Calculations on Ir4MgY (space group F-43m) with PBEsol with the coupling to phonons yield a Sommerfeld coefficient of 29.59 mJ/(mol K²).

Calculations on NiCo2Fe (space group P-6m2) with PET-OMat-S (machine-learned potential) yield a lowest zone-center optical phonon frequency (negative if imaginary) of 107.1 cm-1.

Calculations on NaAlSi2O6 (space group P1) (no spin) with r2SCAN meta-GGA yield a volume per atom of 14 Å³ per atom. When NaAlSi2O6 (C2/c) is measured, the volume is 10.03 Å³/atom (106 K, diffraction).

With HSE06 hybrid DFT, we obtain for Li8Sb2O8(O2) (space group Pc) a calculated VBM–CBM gap of 3.8 eV.

Calculations on perovskite cesium calcium fluoride with HSE06@PBE yield a calculated VBM–CBM gap of 9.4 eV.

With PBE+D3(BJ), we obtain for a sheet of HfSnS4 (space group C2/m) (1 layer) a cleaving energy of 0.3 J/m^2.

Calculations on VTiAs2 (space group P-3m1) with r2SCAN meta-GGA yield a mass density of 5.98 g/cc, an energy above the convex hull of competing phases of 6 meV atom⁻¹, an energy of cohesion of 4.63 eV atom⁻¹ and a total DOS at the Fermi energy of 0.53 per eV per atom.

Calculations on NaBiTi2O6 (space group Pc) with r2SCAN meta-GGA yield a mass density of 5.99 g/cc, an energy above the convex hull of competing phases of 2 meV atom⁻¹ and an energy of cohesion of 5.63 eV atom⁻¹. As measured, Na0.5Bi0.5TiO3 (alloy, rhombohedral perovskite, R3c) has a density of 6.01 g/cm³ (ceramic, X-ray density, powder XRD Rietveld).

Calculations on MoS2 grown at 1100 °C (anion share 0.76) with Nb at a doping level of 10^19.8 cm⁻³ with HSE06 with charged-cell correction yield an acceptor ionization energy of 0.167 eV.

Calculations on a neutral oxygen-site vacancy (site 6 of 8) in Ti3HfO8 (space group Pm) (24-atom cell) with GGA-PBE yield a calculated width of the largest electronic gap close to EF of 2.597 eV and a calculated electronic gap between occupied and empty levels of 0.154 eV.

With GW (G₀W₀@PBE), we obtain for lime (calcium oxide) (at 5 GPa) a calculated smallest valence-to-conduction band gap at the same k-point of 6.354 eV. Experimentally, CaO (NaCl structure, Fm-3m) at ambient pressure has a smallest direct gap of 6.88 eV (2 K, at X).

Calculations on ThSrF6 (space group I41/a) with r²SCAN+rVV10 yield a total magnetic moment per atom of 0.0 μB per atom.

Calculations on Cs2TeSe4 (space group Cmcm) with G₀W₀@r²SCAN (with r²SCAN's spin-orbit coupling added) yield a calculated minimum direct band gap (G0W0+SOC) of 2.03 eV and a calculated G0W0+SOC direct–fundamental gap difference of 0.05 eV.

Calculations on NiRuGe2 (space group P4/mmm) with PET-OMat-S (machine-learned potential) yield a lowest zone-center optical phonon frequency (negative if imaginary) of 99.64 cm-1.

With DFT-LDA, we obtain for VLiCs2Cl6 (space group Fm-3m) an attenuation length at a wavelength of 30.4 nm from time-dependent DFT of 122.5 nm, an attenuation length at a wavelength of 58.4 nm from time-dependent DFT of 8.9 nm, a reflectance at a wavelength of 30.4 nm from time-dependent density functional theory of 0.35 %, a reflectance at a wavelength of 58.4 nm from time-dependent density functional theory of 15.0 % and an absorption length ratio L_abs(30.4 nm)/L_abs(58.4 nm) of 13.8.

With PBEsol, Reuss's bound at 300 K, we obtain for Ir7Ca4As6 (space group Im-3m) a Reuss-averaged bulk modulus at 300 K (PBEsol) of 142.7 GPa.

Calculations on MoWC2 (space group Imm2) with r2SCAN meta-GGA yield a volume per atom of 10 Å³ per atom.

With PBE0, we obtain for GaBAs2 (space group R3m) a calculated smallest valence-to-conduction band gap at the same k-point of 1.773 eV.

Calculations on AlGeS3 (space group R-3) with r²SCAN+D4 yield a total magnetic moment per atom of 0.0 μB per atom.

With VASP (PBEsol with hybrid band edges), we obtain for CuI–CuBr alloy (20% CuBr) doped with Li to 10^16.5 cm⁻³ and grown at 260 °C at anion share 0.74 a log10 of the hole concentration in cm⁻³ of 18.56 and a log10 of the number of compensating elementary charges per cm³ of 17.65.

With GGA-PBE, we obtain for KMgSb (space group P4/nmm) a formation energy from the elements of -0.6 eV atom⁻¹.

With r2SCAN meta-GGA, we obtain for lutetium pyrogermanate (space group C2/m) a formation energy from the elements of -2.8 eV atom⁻¹.

With Boltzmann equation in PET-MAD, on a structure that the potential relaxed and DFT didn't, we obtain for W2Mg3Ca3O12 (space group Ia-3d) (temperature: 300) a MLIP-BTE ⟨κ_lat⟩ at 300 K of 2.71 W/(m·K), a largest eigenvalue of the κl tensor at 300 K (MLIP + BTE) of 2.71 W/(m·K), a lattice thermal conductivity along the least conductive direction at 300 K (BTE, machine-learned potential) of 2.71 W/(m·K), a ratio of maximum to minimum directional lattice thermal conductivity at 300 K from the Boltzmann transport equation with a machine learning interatomic potential of 1.00, a mean phonon thermal conductivity κph at 300 K for isotopically pure material (Boltzmann transport, machine-learned force field) of 2.72 W/(m·K) and a MLIP-predicted mean relative line width of the phonon modes at 300 K from the Peierls-Boltzmann equation of 3.4 %.

With r2SCAN meta-GGA, we obtain for Sr2KSbI2 (space group P-3m1) a mass density of 3.94 g/cc, an energy above the convex hull of competing phases of 1 meV atom⁻¹ and an energy of cohesion of 3.21 eV atom⁻¹.